First-principles data

r²SCAN predicts that hexagonal RbPbIO6 (P6322) (remark: without LO-TO splitting) has a highest zone-center phonon of 674 cm⁻¹.
r2SCAN+U gives monoclinic Ba3Fe2Ge4O14 (C2) (remark: without LO-TO splitting) a highest zone-center phonon of 829 cm⁻¹.
r2SCAN+rVV10 gives tetragonal CuZn2GaTe4 (I-42m) (remark: without LO-TO splitting) a highest zone-center phonon of 205 cm⁻¹.
MACE-MPA-0 (machine-learned potential) predicts that tetragonal Li3NbO8 (I-42m) (remark: without LO-TO splitting) has a highest zone-center phonon of 842 cm⁻¹.
PET-MAD-S 1.6 (machine-learned potential) predicts that tetragonal BaCdAsH (P4/nmm) (remark: without LO-TO splitting) has a highest zone-center phonon of 796 cm⁻¹.
GGA-PBEsol gives LaYCo2Ge2Si4 (Amm2) (remark: without LO-TO splitting) a highest zone-center phonon of 415 cm⁻¹.
GGA-PBEsol predicts that AuPdIn2 (Pm) (remark: doubtful: it relaxed to a cell whose proportions differ from the given one's by over 8%; without LO-TO splitting) has a highest zone-center phonon of 169 cm⁻¹.
PET-OMat-S (machine-learned potential) predicts that Sr4IrAu (P4/mmm) (remark: without LO-TO splitting) has a highest zone-center phonon of 142 cm⁻¹.
r²SCAN gives orthorhombic K2PO2N (Cmcm) (remark: has imaginary modes; without LO-TO splitting) a highest zone-center phonon of 1277 cm⁻¹.
PET-OMAD-S (machine-learned potential) predicts that orthorhombic Al3P2As (Pmm2) (remark: without LO-TO splitting) has a highest zone-center phonon of 444 cm⁻¹.
r²SCAN gives monoclinic Na2ZnPbSeS3 (Cm) (remark: without LO-TO splitting) a highest zone-center phonon of 290 cm⁻¹.
MACE-MPA-0 (machine-learned potential) predicts that NaZr2BiTe2 (R-3m) (remark: without LO-TO splitting) has a highest zone-center phonon of 183 cm⁻¹.
DFT-LDA gives 2H-gallium(II) sulfide (sheared by +3.6% between the [1-100] and [0001] axes) (remark: without LO-TO splitting) a highest zone-center phonon of 376 cm⁻¹. In the lab, unstrained GaS (layered hexagonal, P63/mmc) shows a highest zone-centre phonon of 359 cm⁻¹ (Raman spectroscopy).
r²SCAN gives monoclinic CrP2O8 (C2/c) (remark: without LO-TO splitting) a highest zone-center phonon of 1115 cm⁻¹.
MACE-MPA-0 (machine-learned potential) predicts that V3Mn3Ge2 (Pmm2) (remark: without LO-TO splitting) has a highest zone-center phonon of 253 cm⁻¹.
r2SCAN+rVV10 gives tetragonal lithium aluminum telluride (LiAlTe2) (I-42d) (remark: without LO-TO splitting) a highest zone-center phonon of 343 cm⁻¹.
r²SCAN predicts that Pt6CdAg3 (Pm) (+0.75% biaxial strain in the (010) plane) (remark: without LO-TO splitting) has a highest zone-center phonon of 202 cm⁻¹.
GGA-PBEsol predicts that monoclinic K2AuCuTe2 (C2/m) (remark: without LO-TO splitting) has a highest zone-center phonon of 276 cm⁻¹.
GGA-PBEsol gives double perovskite Ba2YSbO6 (remark: without LO-TO splitting) a highest zone-center phonon of 750 cm⁻¹.
SevenNet-l3i5 (machine-learned potential) predicts that Fe2Co (P-3m1) (remark: without LO-TO splitting) has a highest zone-center phonon of 245 cm⁻¹.
MACE-MPA-0 (machine-learned potential) predicts that orthorhombic In3Ga2P3As2 (Imm2) (remark: without LO-TO splitting) has a highest zone-center phonon of 332 cm⁻¹.
GGA-PBEsol gives tetragonal MgSc2Zr (P4mm) (remark: without LO-TO splitting) a highest zone-center phonon of 243 cm⁻¹.
PET-MAD-S 1.6 (machine-learned potential) predicts that K2LiIrCl6 (I4/m) (remark: without LO-TO splitting) has a highest zone-center phonon of 339 cm⁻¹.
r²SCAN gives orthorhombic RbInSe (Cmcm) (-1% [010] uniaxial strain) (remark: doubtful: differences from other cells or methods may come from unequal k-meshes, smearings or other settings; without LO-TO splitting) a highest zone-center phonon of 182 cm⁻¹.